r²SCAN gives orthorhombic BaSm₂O₄ (Pnma) an average electron effective mass of 0.70 m₀. r²SCAN gives NbRh2Au (Pmmn) an ε″ (interband, 3 eV) of 30 and an ε″ (interband, 5 eV) of 8.7. GGA-PBEsol predicts that rhombohedral PdCuSn₆ (R-3) has a bulk modulus K of 69 GPa. r²SCAN gives hexagonal AuInS₂ (P6₃/mmc) an elastic tensor component C11 of 80.3 GPa, an elastic tensor component C12 of 37.5 GPa, an elastic tensor component C13 of 55.0 GPa, an elastic tensor component C33 of 251 GPa and an elastic tensor component C44 of 5.5 GPa. r²SCAN + spin-orbit coupling predicts that electrons in InAsS3 (Cmc21) (remark: The undoped crystal's own electrons and holes change the coefficient by 10 μV/K or more up to 10¹⁸ per cm³ at 900 K, and the second set's often at heavier doping and lower temperature too. Those values hang on the gap, and on giving electrons and holes the same relaxation time. r2SCAN usually makes a gap too narrow. HSE06 gives these bands a gap of 1.48 eV) has a Seebeck coefficient α for a doping density of 1e+18/cm³ at 600 K of -553 μV K⁻¹, a Seebeck coefficient α for a doping density of 1e+19/cm³ at 600 K of -356 μV K⁻¹, a Seebeck coefficient α for a doping density of 1e+20/cm³ at 600 K of -176 μV K⁻¹ and a Seebeck coefficient α for a doping density of 1e+21/cm³ at 600 K of -68 μV K⁻¹. r²SCAN predicts that monoclinic Ba₇Pd₄Au (Cm) has an average Bader volume of Ba of 33.5 Å3, an average Bader volume of Pd of 43.0 Å3 and an average Bader volume of Au of 44.6 Å3. GGA-PBEsol predicts that YZrSn (I4/mmm) has a bulk modulus K of 81 GPa. HSE predicts that orthorhombic AgC₆F₅ (pentafluorophenylsilver) (Cmcm) has a calculated band gap of 3.99 eV. r²SCAN+rVV10 predicts that orthorhombic BaAuScSe₃ (Cmcm) (remark: has imaginary modes; without LO-TO splitting) has an ω_max(Γ) of 229 cm⁻¹. r²SCAN+D4 predicts that triclinic C₁₆H₁₅ (P-1) (at 2 GPa) has a mean atomic volume of 7.7 Å³/atom. r²SCAN+rVV10 gives Fm-3m ThN(100) on Fm-3m CaS(100) (remark: this method failed a lab check: work of separation) a work of separation W_sep of 0.729 J/m². r²SCAN predicts that tetragonal SrLa₅Ni₂N₆ (P4/mmm) has a bulk modulus K of 119 GPa. r²SCAN+U gives orthorhombic Sr₂MnGaO₅ (Fmmm) a ⟨q_Bader⟩(Sr) of 1.61 e, a ⟨q_Bader⟩(Mn) of 1.81 e, a ⟨q_Bader⟩(Ga) of 1.83 e and a ⟨q_Bader⟩(O) of -1.37 e. r²SCAN+rVV10 predicts that Sr3PtBi3 (C2/m) has a Pt–Bi nearest-neighbor distance of 2.75 Å, a smallest bismuth–bismuth separation d_min of 3.18 Å, a Sr–Bi nearest-neighbor distance of 3.29 Å and a Sr–Pt nearest-neighbor distance of 3.41 Å. r²SCAN gives monoclinic MgPdCu (Cm) a real dielectric function ε1(633 nm) of -9.1 and a dielectric loss factor ε″ at 633 nm wavelength of 13. r²SCAN predicts that tetragonal WIr₃Ga₂ (P4/mmm) has a D(EF) with spin-orbit interaction of 0.36 per eV per atom. r²SCAN gives orthorhombic MgIrGa₂ (Cmcm) a mean atomic volume of 16.7 Å³/atom. r²SCAN gives tetragonal Zr₂MoNi (P4/mmm) an intensity reflection coefficient at 450 nm of 50 %, an intensity reflection coefficient at 550 nm of 56 %, an intensity reflection coefficient at 633 nm of 58 % and an intensity reflection coefficient at 650 nm of 58 %. r²SCAN+rVV10 with HSE06 band edges gives Nb(Hf) in monoclinic Hf₂TiS₆ (C2/m) (growth conditions most conducive to defect formation) a ΔEf(q = +1) with the Fermi energy at the VBM of -0.31 eV and a ΔEf(q = 0) with the Fermi energy at the VBM of 0.56 eV. r²SCAN predicts that triclinic CuAu₂PS₄ (P1) has a specific heat at constant volume at 298 K of 0.288 J g⁻¹ K⁻¹. r²SCAN predicts that orthorhombic TcOF₂ (Pnna) has a magnetic moment per atom of 0.00 Bohr magnetons per atom. r²SCAN predicts that Ru3AlSi2 (P4/mmm) has a bulk modulus K of 259 GPa. r²SCAN predicts that cubic CaB₆ (calcium hexaboride) (Pm-3m) has a Ca-projected ⟨ωph⟩ of 127 cm⁻¹ and a B-projected ⟨ωph⟩ of 704 cm⁻¹. DFT-LDA predicts that monoclinic PbSiGe₂ (C2/m) has a lowest ω_opt(Γ) (< 0 if imaginary) of 36.50 cm⁻¹. vdW-DF-cx predicts that trigonal Sn₄SbTe₇ (P-3m1) has a calculated density of 6.59 g/cm3, a ΔE vs. competing phases of 21 meV per atom and a density of states at the Fermi level of 0.46 per eV per atom. r²SCAN+rVV10 predicts that PbCl6F2 (P-1) has a ΔE_hull of 95 meV per atom, an E_coh of 2.33 eV/atom, a calculated density of 3.51 g/cm3 and a heat of formation with spin-orbit effects included of -0.882 eV/atom. Experimentally, CrN (Fm-3m) has an ordered moment of 2.4 μB (for Cr, in the orthorhombic phase below the Néel point, by neutron diffraction). rVV10 gives rock-salt chromium nitride a local spin moment on Cr of 2.07 μB. r²SCAN predicts that trigonal KNaTeO₃·3H₂O (P31c) (remark: signs depend on the cell's orientation) has a piezoelectric modulus d11 of 1.9 pC/N, a piezoelectric modulus d15 of 9.4 pC/N, a piezoelectric modulus d31 of -3.2 pC/N and a piezoelectric modulus d33 of 11.3 pC/N. r²SCAN+U gives tetragonal GaV₂O₆ (P4₂nm) a ΔE_hull of 60 meV per atom and a calculated density of 5.05 g/cm3. HSE06 + spin-orbit coupling predicts that electrons as charge carriers in hexagonal CsPb(CO₃)F (cesium lead carbonate fluoride) (P-6m2) has a maximum power factor divided by relaxation time at 600 K with a Seebeck coefficient magnitude of at least 100 μV/K of 19 ×10¹⁰ W/(m K² s). DFT-LDA predicts that cubic TaCoSn (F-43m) (using the VCoSn cell parameters) (remark: without LO-TO splitting) has an ω_max(Γ) of 312 cm⁻¹. r²SCAN + spin-orbit coupling predicts that orthorhombic ordered ScSBr₀.₅Cl₀.₅ (Pmm2) has a SOC-corrected r2SCAN band gap of 2.33 eV.